With r2SCAN, we obtain for YNb2Ru3 (P4/mmm) an energy above hull (E<sub>hull</sub>) of 5 meV/atom, a cohesion energy of 6.33 eV atom⁻¹, a density of states at the Fermi level of 0.37 per eV per atom, a bare linear specific-heat coefficient γ<sub>b</sub> of 5.16 mJ/(mol K²) and a crystallographic density D<sub>x</sub> of 9.26 g/cm^3.
Calculations on tetragonal BaCoPZn (P4/nmm) with r2SCAN+rVV10 yield an energy above hull (E<sub>hull</sub>) of 142 meV/atom, a cohesion energy of 3.69 eV atom⁻¹, a density of states at the Fermi level of 0.48 per eV per atom, a bare linear specific-heat coefficient γ<sub>b</sub> of 4.48 mJ/(mol K²) and a crystallographic density D<sub>x</sub> of 5.67 g/cm^3.
Calculations on cubic Ir<sub>2</sub>SiZn (Fm-3m) with r2SCAN yield an energy above hull (E<sub>hull</sub>) of 103 meV/atom, a cohesion energy of 5.53 eV atom⁻¹, a density of states at the Fermi level of 0.31 per eV per atom, a bare linear specific-heat coefficient γ<sub>b</sub> of 2.92 mJ/(mol K²), a crystallographic density D<sub>x</sub> of 15.15 g/cm^3 and a ΔE<sub>f</sub> with SOC of -0.411 eV atom⁻¹.
When Ge2LaNi2 (I4/mmm) is measured, the Sommerfeld coefficient is 12.4 mJ/(mol K²) (from 2.93 to 6.41 K, from the heat capacity, on a polycrystal). Calculations on tetragonal Ge<sub>2</sub>LaNi<sub>2</sub> (P4/nmm) with r2SCAN yield an energy above hull (E<sub>hull</sub>) of 0.0 meV/atom, a cohesion energy of 4.90 eV atom⁻¹, a density of states at the Fermi level of 0.65 per eV per atom, a bare linear specific-heat coefficient γ<sub>b</sub> of 7.65 mJ/(mol K²) and a crystallographic density D<sub>x</sub> of 7.81 g/cm^3.
With r2SCAN, we obtain for hexagonal Ir<sub>6</sub>Sb<sub>3</sub>SiSr (P-6m2) an energy above hull (E<sub>hull</sub>) of 102 meV/atom, a cohesion energy of 5.55 eV atom⁻¹, a density of states at the Fermi level of 0.34 per eV per atom, a bare linear specific-heat coefficient γ<sub>b</sub> of 8.8 mJ/(mol K²), a crystallographic density D<sub>x</sub> of 14 g/cm^3 and a ΔE<sub>f</sub> with SOC of -0.353 eV atom⁻¹.
Calculations on monoclinic Ba<sub>2</sub>Sb<sub>4</sub>Sn<sub>2</sub>Sr (C2/m) with r2SCAN+rVV10 yield an energy above hull (E<sub>hull</sub>) of 52 meV/atom, a cohesion energy of 3.52 eV atom⁻¹, a density of states at the Fermi level of 0.30 per eV per atom, a bare linear specific-heat coefficient γ<sub>b</sub> of 6.39 mJ/(mol K²), a crystallographic density D<sub>x</sub> of 5.69 g/cm^3 and a ΔE<sub>f</sub> with SOC of -0.800 eV atom⁻¹.
With r2SCAN, we obtain for hexagonal RuTc (P-6m2) an energy above hull (E<sub>hull</sub>) of 15 meV/atom, a cohesion energy of 6.34 eV atom⁻¹, a density of states at the Fermi level of 0.83 per eV per atom, a bare linear specific-heat coefficient γ<sub>b</sub> of 3.88 mJ/(mol K²) and a crystallographic density D<sub>x</sub> of 11.95 g/cm^3.
Calculations on monoclinic CeNaPu<sub>2</sub>S<sub>4</sub> (P2/m) with r2SCAN yield an energy above hull (E<sub>hull</sub>) of 24 meV/atom, a cohesion energy of 5.03 eV atom⁻¹, a density of states at the Fermi level of 0.45 per eV per atom, a bare linear specific-heat coefficient γ<sub>b</sub> of 8.48 mJ/(mol K²), a crystallographic density D<sub>x</sub> of 6.88 g/cm^3 and a ΔE<sub>f</sub> with SOC of -2.084 eV atom⁻¹.
Calculations on tetragonal Al<sub>4</sub>CuLa<sub>2</sub>Zn<sub>3</sub> (P-4m2) with r2SCAN yield an energy above hull (E<sub>hull</sub>) of 30 meV/atom, a cohesion energy of 3.52 eV atom⁻¹, a density of states at the Fermi level of 0.35 per eV per atom, a bare linear specific-heat coefficient γ<sub>b</sub> of 8.3 mJ/(mol K²) and a crystallographic density D<sub>x</sub> of 5.46 g/cm^3.
Calculations on VFeIrZn (F-43m) with r2SCAN yield an energy above hull (E<sub>hull</sub>) of 77 meV/atom, a cohesion energy of 4.75 eV atom⁻¹, a density of states at the Fermi level of 0.82 per eV per atom, a bare linear specific-heat coefficient γ<sub>b</sub> of 7.68 mJ/(mol K²), a crystallographic density D<sub>x</sub> of 11.61 g/cm^3 and a ΔE<sub>f</sub> with SOC of -0.263 eV atom⁻¹.
Calculations on monoclinic Ag<sub>2</sub>CuSr<sub>8</sub> (Cm) with r2SCAN yield an energy above hull (E<sub>hull</sub>) of 95 meV/atom, a cohesion energy of 2.21 eV atom⁻¹, a density of states at the Fermi level of 0.73 per eV per atom, a bare linear specific-heat coefficient γ<sub>b</sub> of 18.8 mJ/(mol K²) and a crystallographic density D<sub>x</sub> of 3.51 g/cm^3.
Calculations on rhombohedral BaGaPdPt (R3m) with r2SCAN yield an energy above hull (E<sub>hull</sub>) of 42 meV/atom, a cohesion energy of 4.47 eV atom⁻¹, a density of states at the Fermi level of 0.44 per eV per atom, a bare linear specific-heat coefficient γ<sub>b</sub> of 4.12 mJ/(mol K²), a crystallographic density D<sub>x</sub> of 8.95 g/cm^3 and a ΔE<sub>f</sub> with SOC of -0.781 eV atom⁻¹.